First-principles data

r²SCAN run on Hf2PtAl2 [P4/mbm] finished: N_5d(EF) of Hf in states/(eV·Hf atom) = 0.50, N_5d(EF) of Pt in states/(eV·Pt atom) = 0.096, N_3p(EF) of Al in states/(eV·Al atom) = 0.18
band alignment in G0W0 (on r2SCAN's bands) run on (110) M-LiTa3O8 surface (remark: edges about 1.3 eV higher on a face of like energy) finished: surface G₀W₀ ionization energy (IE) of the lowest-energy facet = 10.34 eV, EA (G0W0, most stable surface) = 4.98 eV
r²SCAN run on CaCu4Sn2 [I4/mcm], (100) surface (remark: on (100), C next to Ca and Cu, H to Cu) finished: r2SCAN final-state (FS) energy of CH4 split into neighbouring adsorbates = 0.53 eV
r²SCAN run on ZrMnRu2 [P4/mmm] finished: CIELAB lightness L* = 77, color coordinate a* = 0.00, b* coordinate in CIELAB colour space = 0.00, CIELAB chroma = 0.00
LDA (VWN) run on Ta2WRh [Fm-3m] finished: D(E) averaged from about 0.2 eV below to about 0.2 eV above EF = 0.931 states/eV per atom, mean carrier speed at the Fermi energy = 3.572 10⁵ m/s
r2SCAN+U run on FeTiRuO6 [P-31c] finished: hole effective mass in the ab plane = 3.3 m_e, hole effective mass along the c axis = 2.0 m_e
r²SCAN run on Ca2Pd7InP3 [I-4m2] finished: plasma energy ħω_p = 3.45 eV, vF,rms = 4.34 ×10⁵ m/s, ρλ = 19.2 ×10⁻¹⁶ Ω m², minimum plasma frequency = 2.07 eV, maximum plasma energy ħω_p = 3.96 eV, resistivity × MFP along the best axis = 14.4 ×10⁻¹⁶ Ω m²
r²SCAN run on Co3InSn2 [P6/mmm] finished: largest atom-resolved magnetic moment = 1.21 Bohr magnetons, magnetization = 0.00 T, absolute DOS spin polarization at EF = 0.00 %, energy by which FM order is favored over the best competing order = -32 meV per magnetic atom
HSE06 run on Ba2LaRuO6 [R-3] finished: V/N = 15.5 Å3/atom [observed: Ba2LaRuO6 (P-1): volume 15.59 Å³/atom (diffraction)]
r²SCAN run on HfZr2NbN4 [P2/m] finished: volume-specific absorption cross-section σ_abs/V of a small sphere in H₂O (400–700 nm) = 45 μm²/μm³, volume-specific absorption cross-section σ_abs/V of a small sphere in H₂O (700–1350 nm) = 1.4 μm²/μm³
HSE06 run on Cs7Np3O6Cl12 [I-43d] finished: theoretical E_gap = 0.00 eV
r2SCAN+rVV10 run on Ag4Bi3GeTe8 [R-3m] finished: Re(ε) at 633 nm = 23, imaginary part of the dielectric function at 633 nm = 62
HSE06 run on Cs2TlInBr4 [P2/m] finished: theoretical Eg^dir = 3.633 eV
HSE06 run on Cs2CeUSe6 [Fm-3m] finished: theoretical min. direct gap = 0.80 eV, theoretical electronic band gap Eg with SOC included = 0.49 eV, theoretical minimum vertical band gap in the presence of SOC = 0.49 eV
r²SCAN run on Ga4TiO8 [C2/m] finished: O a-axis RMS displacement at 298 K = 0.076 Å, rms vibrational amplitude of O in the b direction at 298 K = 0.067 Å, root-mean-square displacement of oxygen along the c axis at 298 K = 0.077 Å
r2SCAN shifted to the HSE06 gap run on Na2Pu2O7 [C2/m] finished: refractive index along the c axis at 589 nm = 2.32, refractive index at 589 nm normal to the bc plane = 2.19, refractive index nb at 589 nm = 2.96
PET-OMAD-S (machine-learned potential) run on ilmenite CdSnO3 finished: V/N = 13.0 Å3/atom
GGA-PBEsol run on Ag4InSnSb2 [P-4m2] finished: lattice parameter a = 4.288 Å, c = 9.164 Å, D_calc = 8.953 g/cm³, average nearest-neighbour interatomic distance = 3.032 Å
MACE-MPA-0 (machine-learned potential) run on Co4NiVS8 [R3m] finished: G_VRH = 43.66 GPa, polycrystalline Young's modulus (Hill) = 116.3 GPa, C11 = 181.3 GPa, C12 = 87.36 GPa, C13 = 83.46 GPa, C33 = 169.6 GPa
rev-vdW-DF2+SOC run on Ti3Co4Al [P4/mmm] finished: magnetization M = 0.32 μB per atom
PET-MAD-S 1.6 (machine-learned potential) run on Bi2O2Se [I4/mmm], +0.75% uniaxial strain along [100] finished: V/N = 18.6 Å3/atom [observed: unstrained Bi2O2Se (I4/mmm): volume 18.49 Å³/atom (diffraction)]
r2SCAN+rVV10 with HSE06 band edges run on sulvanite-type Cu3TaTe4, point defect Te_i (remark: further charges may be stable) finished: number of unpaired electrons in the +1 charge state = 1, number of unpaired electrons in the 0 charge state = 0.00
r²SCAN run on MgTiRhGa [F-43m] finished: number of 4p electrons per gallium atom in filled states = 3.0, DOS-weighted average of E − E_VBM over occupied Ga 4p states = -2.76 eV
r²SCAN run on Ti5C3As2 [R-3m] finished: reflectivity (450 nm) = 48 %, reflectivity (550 nm) = 47 %, reflectivity (633 nm) = 51 %, reflectivity (650 nm) = 52 %
r2SCAN+rVV10 run on Fe2Ga2Ge [P-3m1] (remark: not the ground state) finished: magnetization M = 0.85 μB per atom
r2SCAN+U run on Ba3NiTa2O9 [P-3m1] finished: avg. Bader charge (Ba) = 1.59 e, avg. Bader charge (Ni) = 1.38 e, avg. Bader charge (Ta) = 2.94 e, avg. Bader charge (O) = -1.34 e
r2SCAN+rVV10 run on NbB(010)/Cu(110) junction, lattice match 4 finished: work of separation W_sep = 3.90 J/m2, smallest cross-interface atomic separation = 2.12 Å, Φ(NbB) − Φ(Cu) = -0.635 eV
r²SCAN run on Ti3W2MoB4 [Amm2] finished: shear modulus of elasticity = 204 GPa, Young's modulus E = 487 GPa, ν = 0.20, D_calc = 9.56 g/cm³, bulk modulus = 267 GPa, universal anisotropy factor AU = 0.05
HSE06 run on Ba2Cd(BO3)2 [C2/m] finished: theoretical min. direct gap = 4.99 eV, theoretical electronic band gap Eg with SOC included = 4.99 eV, D_calc = 5.55 g/cm³, energy relative to competing phases = -16 meV/atom
r2SCAN+U run on Ba3Cr2PuO9 [P-3m1] finished: distance between the nearest chromium and oxygen atoms = 1.98 Å, distance between the nearest plutonium and oxygen atoms = 2.06 Å, distance between the nearest barium and oxygen atoms = 2.77 Å
rev-vdW-DF2 run on Sb2S2Se [R3m] finished: formation energy = -0.32 eV/atom
LDA (VWN) run on GeSSe [P3m1] finished: D(E) averaged from about 0.2 eV below to about 0.2 eV above EF = 0.184 states/eV per atom